Calculated properties

We ran PET-OMAD-S (machine-learned potential) on Ta₂Nb₄As₃P₃ in No. 8 and found that its volume is 16 Å³ per atom.

We ran r²SCAN+U on Ca₂CoZrO₆ in No. 14 and found that its mean phonon frequency (Ca) is 205 cm-1, its mean phonon frequency (Co) is 347 cm-1, its mean phonon frequency (Zr) is 228 cm-1 and its mean phonon frequency (O) is 413 cm-1.

When Fe migration by the vacancy mechanism in orthorhombic Fe3B in Pnma (path: the easiest) is calculated with r²SCAN on a learned potential's paths, the migration barrier is 0.81 eV.

We ran r²SCAN on MgCu₄Zn₂ in No. 139 and found that its interband ε2 (3 eV) is 8.4 and its interband ε2 (5 eV) is 4.1.

When CoAuF₆(111) in No. 2 (terminated by F (out of CoAuF₂), with half a layer of F, half a layer of F, CoAuF (out of CoAuF₂) and 2 F beneath, from the bulk band edges) is calculated with HSE06, the surface electron affinity is 7.5 eV.

When Pb₂CdS₂Se in No. 139 is calculated with r²SCAN, the lattice constant a is 4.180 Å and the lattice constant c is 17.55 Å.

We ran HSEsol on perovskite BaZrS3 in Pnma and found that its computed least direct gap is 1.37 eV, its computed band gap with spin-orbit coupling is 1.36 eV, its density is 4.55 g/cm³ and its energy above competing phases is -30 meV/atom. Experiment gives it a band gap of 1.7 eV (distorted perovskite, powder, photoluminescence and diffuse reflectance) and a band gap of 1.81 eV (distorted perovskite, ceramic, 300 K, photoluminescence).

When K₂BaCr₂O₈ in No. 166 is calculated with r²SCAN, the gap slope with pressure is -4.4 meV/GPa, the computed gap slope with log volume is 0.19 eV, the computed least direct gap slope with log volume is 0.17 eV and the hydrostatic bulk modulus is 43.2 GPa.

We ran r²SCAN on Li₃TeS₃Br in No. 160 and found that its band centre from the valence band top (filled shells, Br 4p) is -1.71 eV.

We ran r²SCAN on TaNiRuPd in No. 47 and found that its field gradient Vzz (Ta) is 2.37 ×10²¹ V/m², its field gradient's asymmetry (Ta) is 0.66, its quadrupole coupling size (Ta) is 182 MHz, its highest NQR line (Ta) is 37.2 MHz, its field gradient Vzz (Ni) is 1.95 ×10²¹ V/m² and its field gradient's asymmetry (Ni) is 0.16.

When KTiF₄ in No. 62 is calculated with HSE06, the sizes of the largest moments within atomic spheres (Ti) is 0.70 μB.

We ran HSE06 + spin-orbit coupling on CB electrons in CuHg₂AlTe₄ in No. 31 and found that its highest power factor over relaxation time (with a coefficient of at least 100 microvolt per K, 300 K) is 1.1 ×10¹⁰ W/(m K² s) and its highest power factor over relaxation time (with a coefficient of at least 100 microvolt per K, 600 K) is 3.1 ×10¹⁰ W/(m K² s).

We ran r²SCAN on BaSi₄O₉ in No. 188 and found that its mean static permittivity is 7.8, its mean polar phonon is 62 meV and its mean phonon is 65 meV.

We ran r²SCAN with HSE06 band edges on Zr on Y's site in YAgMgF6 in P42nm (in the growth that favours it most) and found that its formation energy with Fermi level in mid gap is 1.49 eV.

We ran r²SCAN+rVV10 on Mg₃MoN₄ in No. 31 and found that its magnetic moment is 0.0 μB per atom.

We ran r²SCAN+U on SrCaCu₂F₈ in No. 82 and found that its formation energy is -3.0 eV per atom.

We ran r²SCAN shifted to the HSE06 gap + spin-orbit coupling on BaBi₆O₄(PO₄)₄ in No. 2 and found that its onset of direct absorption at 1 per μm is 4.43 eV, its computed onset above band gap is 0.07 eV, its onset of direct absorption at 10 per μm is 4.53 eV, its direct absorption at 589 nm is 0.00 per μm and its efficiency of an ideal solar cell 0.5 μm thick by direct absorption is 0.0 %.

We ran r²SCAN on YIrB₄ in No. 139 and found that its states at Fermi level with spin-orbit coupling is 0.14 per eV per atom and its cohesive energy with spin-orbit coupling is 6.57 eV/atom.

When ZnSnAs₂ in No. 115 is calculated with r²SCAN+rVV10, the band centre from the valence band top (filled shells, As 4s) is -10.97 eV, the electrons per atom (filled shells, As 4p) is 4.0 and the band centre from the valence band top (filled shells, As 4p) is -2.91 eV.

We ran r²SCAN+rVV10 on pyrite-type MgTe₂ in No. 205 and found that its largest acousto-optic figure of merit for longitudinal sound is 59.21 10⁻¹⁵ s³/kg, its largest Brillouin figure n⁷p²/ρv is 840.3 10⁻⁹ m² s/kg, its change of the mean refractive index with pressure is 28.04 10⁻³ per GPa and its largest stress-optic coefficient is 26.1 per TPa.

When Ca(BF₄)F in No. 15 is calculated with r²SCAN, the energy above hull is 74 meV/atom, the cohesive energy is 5.36 eV/atom and the density is 2.27 g/cm³.

We ran r²SCAN+rVV10 on PbZrO₃ (001) (distorted by relaxation) on top of MoN (10-10) (remark: this method missed its lab check) and found that its electronic permittivity of the film along the normal is 5.75.

When CaAgAs in P63mc is calculated with vdW-DF2, the volume is 24 Å³ per atom. In the lab, CaAgAs (P-62m) shows a volume of 21.32 Å³/atom (diffraction).

When Y3Bi2As in P-3m1 is calculated with r²SCAN+rVV10, the plasma frequency is 2.37 eV, the rms Fermi velocity is 6.91 ×10⁵ m/s, the resistivity times mean free path is 60.9 ×10⁻¹⁶ Ω m², the lowest plasma frequency is 2.23 eV, the highest plasma frequency is 2.44 eV and the resistivity times mean free path along best axis is 58.1 ×10⁻¹⁶ Ω m².